First-principles data

r2SCAN gives RhSbS in Pca21 (at 300 K) a lattice thermal conductivity along the a axis of 19 W/m·K, a lattice thermal conductivity along the b axis of 17 W/m·K and a κ_lat (c axis) of 21 W/m·K.
r2SCAN gives Ti2Mg3O7 in Cmc21 (at 600 K) a lattice thermal conductivity along the a axis of 2.6 W/m·K, a lattice thermal conductivity along the b axis of 2.8 W/m·K and a κ_lat (c axis) of 2.5 W/m·K.
r²SCAN+rVV10 predicts that MnV2Se4S2 in R3m (at 600 K) (remark: metallic, and in good metals electrons carry most of the heat; the lattice part leaves out scattering by electrons, so may be too high) has a phononic part of the thermal conductivity of 10 W/m·K, an isotopically pure lattice thermal conductivity of 10 W/m·K, a lattice thermal conductivity including grain-boundary scattering (100 nm grains) of 7.1 W/m·K, a lattice thermal diffusivity α_L of 4.9 mm²/s, a ρc_v of 2.05 MJ/(m³ K) and a C_v-weighted anharmonic phonon linewidth as % of frequency of 1.9.
r2SCAN gives Ca3Ga2P4 in C2/c (at 300 K) a phononic part of the thermal conductivity of 2.0 W/m·K, an isotopically pure lattice thermal conductivity of 2.1 W/m·K, a lattice thermal conductivity including grain-boundary scattering (100 nm grains) of 1.5 W/m·K, a lattice thermal diffusivity α_L of 1.2 mm²/s, a ρc_v of 1.70 MJ/(m³ K) and a C_v-weighted anharmonic phonon linewidth as % of frequency of 2.8.
r2SCAN gives NbCu3Se3S in R3m (at 300 K) a phononic part of the thermal conductivity of 5.1 W/m·K, an isotopically pure lattice thermal conductivity of 5.2 W/m·K, a lattice thermal conductivity including grain-boundary scattering (100 nm grains) of 2.9 W/m·K, a lattice thermal diffusivity α_L of 2.9 mm²/s, a ρc_v of 1.74 MJ/(m³ K) and a C_v-weighted anharmonic phonon linewidth as % of frequency of 1.7.
r2SCAN gives ZnMgSi2O6 in C2/c (at 600 K) a phononic part of the thermal conductivity of 3.7 W/m·K, an isotopically pure lattice thermal conductivity of 3.8 W/m·K, a lattice thermal conductivity including grain-boundary scattering (100 nm grains) of 3.2 W/m·K, a lattice thermal diffusivity α_L of 1.1 mm²/s, a ρc_v of 3.32 MJ/(m³ K) and a C_v-weighted anharmonic phonon linewidth as % of frequency of 3.6.
r2SCAN gives ZrLa2CaO6 in R3 (at 600 K) a phononic part of the thermal conductivity of 2.5 W/m·K, an isotopically pure lattice thermal conductivity of 2.5 W/m·K, a lattice thermal conductivity including grain-boundary scattering (100 nm grains) of 1.8 W/m·K, a lattice thermal diffusivity α_L of 0.95 mm²/s, a ρc_v of 2.62 MJ/(m³ K) and a C_v-weighted anharmonic phonon linewidth as % of frequency of 6.9.
r²SCAN+U predicts that Co2(SeO3)F2 in Pnma (at 300 K) has a phononic part of the thermal conductivity of 5.1 W/m·K, an isotopically pure lattice thermal conductivity of 5.1 W/m·K, a lattice thermal conductivity including grain-boundary scattering (100 nm grains) of 3.6 W/m·K, a lattice thermal diffusivity α_L of 1.9 mm²/s, a ρc_v of 2.73 MJ/(m³ K) and a C_v-weighted anharmonic phonon linewidth as % of frequency of 2.1.
r²SCAN+rVV10 gives Ba2TeS in R-3m (at 300 K) a lattice thermal conductivity along the a axis of 3.3 W/m·K, a lattice thermal conductivity along the b axis of 3.3 W/m·K and a κ_lat (c axis) of 4.0 W/m·K.
r²SCAN+rVV10 predicts that α-cadmium indium selenide (at 600 K) has a lattice thermal conductivity along the a axis of 2.1 W/m·K, a lattice thermal conductivity along the b axis of 2.1 W/m·K and a κ_lat (c axis) of 1.4 W/m·K.
r²SCAN+U predicts that CrFeTeO6 in P42nm (at 600 K) has a phononic part of the thermal conductivity of 11 W/m·K, an isotopically pure lattice thermal conductivity of 11 W/m·K, a lattice thermal conductivity including grain-boundary scattering (100 nm grains) of 7.1 W/m·K, a lattice thermal diffusivity α_L of 3.1 mm²/s, a ρc_v of 3.55 MJ/(m³ K) and a C_v-weighted anharmonic phonon linewidth as % of frequency of 2.0.
r²SCAN+rVV10 predicts that SnCa2S4 in Pnma (at 300 K) has a lattice thermal conductivity along the a axis of 2.6 W/m·K, a lattice thermal conductivity along the b axis of 3.8 W/m·K and a κ_lat (c axis) of 4.3 W/m·K.
r²SCAN+rVV10 predicts that 2H-molybdenum(IV) telluride (at 300 K) has a phononic part of the thermal conductivity of 18 W/m·K, an isotopically pure lattice thermal conductivity of 19 W/m·K, a lattice thermal conductivity including grain-boundary scattering (100 nm grains) of 8.9 W/m·K, a lattice thermal diffusivity α_L of 12 mm²/s, a ρc_v of 1.53 MJ/(m³ K) and a C_v-weighted anharmonic phonon linewidth as % of frequency of 0.39. Experiment gives it a thermal conductivity of 19 W/(m K) (single crystal, in the basal plane, 300 K, beam-offset TDTR).
r2SCAN gives Hf3Ge2 in P4/mbm (at 600 K) (remark: metallic, and in good metals electrons carry most of the heat; by r2SCAN, their part is 16 W/(m K) at 300 K; the lattice part leaves out scattering by electrons, so may be too high) a phononic part of the thermal conductivity of 5.8 W/m·K, an isotopically pure lattice thermal conductivity of 5.8 W/m·K, a lattice thermal conductivity including grain-boundary scattering (100 nm grains) of 3.9 W/m·K, a lattice thermal diffusivity α_L of 2.6 mm²/s, a ρc_v of 2.18 MJ/(m³ K) and a C_v-weighted anharmonic phonon linewidth as % of frequency of 0.98.
r²SCAN+rVV10 predicts that orthorhombic silicon diarsenide (at 600 K) has a phononic part of the thermal conductivity of 7.5 W/m·K, an isotopically pure lattice thermal conductivity of 7.6 W/m·K, a lattice thermal conductivity including grain-boundary scattering (100 nm grains) of 4.9 W/m·K, a lattice thermal diffusivity α_L of 4.4 mm²/s, a ρc_v of 1.73 MJ/(m³ K) and a C_v-weighted anharmonic phonon linewidth as % of frequency of 1.1.
r2SCAN predicts that MnBiS2Br in C2/m (at 300 K) has a lattice thermal conductivity along the a axis of 0.88 W/m·K, a lattice thermal conductivity along the b axis of 1.8 W/m·K and a κ_lat (c axis) of 0.90 W/m·K.